r2SCAN+rVV10 gives Rb3Pm2SmS6 (C2/m) (remark: 4f levels left out) a calculated band-gap energy of 2.53 eV.

HSE06 hybrid DFT predicts that Li3AlBi2 (Ibam) has a calculated band-gap energy of 0.17 eV.

HSE06 hybrid DFT predicts that CrSnV3Te8 (R3m) has a calculated band-gap energy of 0.00 eV.

HSE06 hybrid DFT predicts that Zn2CdBe4STe6 (Cm) has a calculated band-gap energy of 2.48 eV.

Measurements on Cr5Si3 (I4/mcm) find a band gap of 0 eV (metallic, no gap). r2SCAN meta-GGA predicts that Cr5Si3 (I4/mcm) (spin polarization neglected) has a calculated band-gap energy of 0.00 eV.

In experiments on Ag2CdSiS4 (Pmn21), the band gap is 2.56 eV (powder, diffuse reflectance). HSE06 hybrid DFT gives wurtz-stannite Ag2CdSiS4 a calculated band-gap energy of 2.21 eV.

Experiment gives GaN (phase not stated) a band gap of 3.4 eV (direct, approximate). HSE06 hybrid DFT gives GaN (P3m1) a calculated band-gap energy of 1.84 eV.

HSE06 hybrid DFT gives ScVB4 (Immm) (lattice fixed to that of ScTaB4) a calculated band-gap energy of 0.00 eV.

DD-r2SCANH with spin-orbit coupling gives SrHg3Ti4O12 (R-3) a calculated band-gap energy of 3.63 eV.

HSE06 hybrid DFT gives ordered MnClBr0.5I0.5 (Cm) (120° spin-spiral state) a calculated band-gap energy of 3.47 eV.

HSE06 hybrid DFT predicts that Cs3PbIn3Br8 (R-3m) has a calculated band-gap energy of 3.20 eV.

HSE06 hybrid DFT predicts that CsNa2CrH6 (Pnnm) has a calculated band-gap energy of 4.02 eV.

HSE06 hybrid DFT gives Ba2PuO6 (C2/m) a calculated band-gap energy of 0.91 eV.

HSE06 hybrid DFT gives RbPbVBr6 (C2) a calculated band-gap energy of 2.14 eV.

rev-vdW-DF2 gives LaTiPt2Ge2 (P-3m1) a calculated band-gap energy of 0.00 eV.

WC gives BaSr2SnN (P4/mmm) a calculated band-gap energy of 0.00 eV.

HSE06 hybrid DFT gives CaBiSe2F (P4/nmm) a calculated band-gap energy of 0.99 eV.

HSE06 hybrid DFT predicts that LuTiTaO6 (Pnc2) has a calculated band-gap energy of 5.27 eV.

HSE06 hybrid DFT predicts that Be4As2S (I-4m2) has a calculated band-gap energy of 1.49 eV.

HSE06 hybrid DFT predicts that Sn2GeF8 (C2/m) has a calculated band-gap energy of 4.91 eV.

In the lab, Ag5IO6 (R-3c) shows a band gap of 1.4 eV (optical). G0W0 from HSE06 predicts that Ag5IO6 (R-3c) (on the r2SCAN structure) has a calculated band-gap energy of 1.61 eV.

HSE06 hybrid DFT predicts that Ca3YLu2Ir6 (Cmmm) has a calculated band-gap energy of 0.00 eV.

HSE06 hybrid DFT predicts that FrK2VO4 (I-42m) has a calculated band-gap energy of 5.25 eV.

HSEsol predicts that a two-dimensional (2D) nanosheet of BiSbTe3 (+4% uniaxial strain along the shortest lattice vector, other dimensions fixed) has a calculated band-gap energy of 0.87 eV.

BLYP+U gives AlVO4 (F-43m) ((001)-plane biaxial strain: +2%) a calculated band-gap energy of 3.11 eV.

DD-r2SCANH with spin-orbit coupling gives KLuW2O8 (C2/c) a calculated band-gap energy of 6.00 eV.

HSE06 hybrid DFT gives C21H13BF2N2S (P-1) a calculated band-gap energy of 2.01 eV.

DD-RSH-CAM+SOC predicts that Hf2ThO3I6 (Cm) has a calculated band-gap energy of 1.89 eV.

HSE06 hybrid DFT predicts that TlEuW2O8 (C2/c) has a calculated band-gap energy of 2.67 eV.

DFT (PBEsol) gives B2NP (P-4m2) a calculated band-gap energy of 0.29 eV.

r2SCAN meta-GGA gives Na2AgCl3 (C2/m) a calculated band-gap energy of 3.03 eV.

DFT (PBEsol) gives SrIrCuZn (R3m) a calculated band-gap energy of 0.00 eV.